maleevite (BaSi2B2O8) was studied in r²SCAN, where its volume equals 12 Å³ per atom. In experiments on it, the volume is 11.57 Å³/atom (diffraction).
Within DFT-LDA, trigonal CdBeSSe (P3m1, no. 156) is found to have a formation energy of -0.7 eV per atom.
TlTe3 (Cmcm) was studied in r²SCAN+rVV10, where its share of sunlight that a flat surface absorbs equals 32 %, its plasmonic quality −ε1/ε2 at 633 nm equals 4.08 and its reflectance at 633 nm equals 72 %.
Within rev-vdW-DF2, tetragonal yttrium oxybromide (P4/nmm, no. 129) is found to have a density of 4.99 g/cm³ and an energy above competing phases of -96 meV/atom.
CsCl-type ruthenium monosilicide (Pm-3m, no. 221) was studied in PET-OMAD-S (machine-learned potential) (remark: without LO-TO splitting), where its highest zone-center phonon frequency equals 241 cm⁻¹.
Within r²SCAN+rVV10, rhombohedral Rb5CuP2 (R-3m, no. 166) is found to have a net magnetic moment of 0.0 μB per atom.
Within r²SCAN+rVV10, InGaTe5 (I-4) is found to have a net magnetic moment of 0.0 μB per atom.
Within vdW-DF-cx, MoS2 (C2/m) is found to have a net magnetic moment of 0.0 μB per atom.